Formula; Symmetry; Theory; Result; experiment
cubic Co3O4; -; DFT (r2SCAN); "shear modulus of a randomly oriented polycrystal 89.5 GPa; polycrystalline Young's modulus E 238 GPa; Poisson's ratio of a randomly oriented polycrystal 0.328; C11 318 GPa; C12 186 GPa; C13 186 GPa"; shear modulus = 83.7 GPa (polycrystal, 295 K, resonant ultrasound spectroscopy), Young's modulus = 219 GPa (polycrystal, 295 K, resonant ultrasound spectroscopy), Poisson's ratio = 0.308 (polycrystal, 295 K, resonant ultrasound spectroscopy)
chalcopyrite ZnSiP2; I-42d, No. 122; BLYP; "shear modulus of a randomly oriented polycrystal 53.1 GPa; polycrystalline Young's modulus E 128 GPa; Poisson's ratio of a randomly oriented polycrystal 0.206; C11 123 GPa; C12 44.1 GPa; C13 48.7 GPa"; -
NaBH4; P42/nmc; revPBE; "shear modulus of a randomly oriented polycrystal 7.11 GPa; polycrystalline Young's modulus E 18.4 GPa; Poisson's ratio of a randomly oriented polycrystal 0.295"; -
rutile NiF2; P42/mnm, No. 136; r²SCANh; "shear modulus of a randomly oriented polycrystal 45.0 GPa; polycrystalline Young's modulus E 121 GPa; Poisson's ratio of a randomly oriented polycrystal 0.344; C11 151 GPa; C12 121 GPa; C13 99.1 GPa"; shear modulus = 45.9 GPa (rutile, 300 K, Hill average from single-crystal elastic constants, ultrasonic pulse), Poisson's ratio = 0.331 (rutile, 300 K, Hill average from single-crystal elastic constants, ultrasonic pulse), C11 = 145 GPa (300 K, ultrasonic pulse superposition), C12 = 110.4 GPa (300 K, ultrasonic pulse superposition), C13 = 90.9 GPa (300 K, ultrasonic pulse superposition)